Calculations on TiHf₂GeO₈ [I-42m] with r2SCAN yield a bulk modulus of 241 GPa.
Calculations on NbGdO₄ [C2/c] with r2SCAN yield a bulk modulus of 144 GPa. Experiment gives NbGdO4 (C2/c) a bulk modulus of 164 GPa (powder, high-pressure X-ray diffraction).
With r2SCAN, we obtain for CdSc₂H₂ [I4/mmm] a bulk modulus of 83 GPa.
With r2SCAN+U, we obtain for MoCrSr₄O₈ [C2/m] a bulk modulus of 138 GPa.
Calculations on CaCu3Ga2Nb2O12 [Pn-3] with r2SCAN yield a bulk modulus of 217 GPa.
Calculations on CaMg3Cd2Bi2Sb2 [P2/m] with r2SCAN yield a bulk modulus of 42 GPa.
Calculations on MnCN₂ [P6₃/mmc] with PBEsol (remark: not the ground state) yield a bulk modulus of 84 GPa.
Calculations on Ni2AuAgSb4 [P2/m] with r2SCAN yield a bulk modulus of 95 GPa.